First-principles data

According to PET-OMat-S (machine-learned potential), rhombohedral Ga5P3Sb2 [R3m, no. 160] (+1% isotropic strain within the (11-20) plane) has a volume of 24.7 Å³/atom.
At the revPBE level, cubic bismuth titanium oxide Bi12TiO20 [I23, no. 197] shows a volume of 17.4 Å³/atom. When Bi12TiO20 (I23) is measured, the volume is 16.09 Å³/atom (293 K, diffraction).
According to r2SCAN, 3C-silicon carbide [F-43m, no. 216] (+1% isotropic strain within the (110) plane) has a volume of 10.5 Å³/atom. Measurements on unstrained SiC (F-43m) find a volume of 10.35 Å³/atom (diffraction).
At the r2SCAN level, TlBa2Nb3O10 [P4/mmm] shows a volume of 15.3 Å³/atom.
According to r2SCAN, tetragonal Mg-Au-In compound MgAu5In2 [I4/mmm, no. 139] has a volume of 18.6 Å³/atom.
According to vdW-DF3-opt2, klockmannite copper monoselenide [P6_3/mmc, no. 194] has a volume of 20.1 Å³/atom. In experiments on CuSe (P63/mmc), the volume is 19.31 Å³/atom (diffraction).
According to HSE06, trigonal Y-Lu compound YLu [P-3m1, no. 164] ((4+4) SL) has a volume of 32.1 Å³/atom.
At the r2SCAN level, orthorhombic Ta-Ga compound TaGa3 [Fmmm, no. 69] shows a volume of 15.6 Å³/atom. Experimentally, TaGa3 (I4/mmm) has a volume of 16.05 Å³/atom (diffraction).
At the r2SCAN level, GeSb2Se4 [I-4m2] shows a volume of 26.1 Å³/atom.
According to r2SCAN, triclinic Ti-Nb-Zn compound Ti2NbZn2 [P-1, no. 2] has a volume of 15.9 Å³/atom.
At the r2SCAN level, trigonal Cs3Tm(PO4)2 [P-3m1, no. 164] shows a volume of 17.4 Å³/atom.
At the r2SCAN level, Ta4WCr [P4/mmm] shows a volume of 16.6 Å³/atom.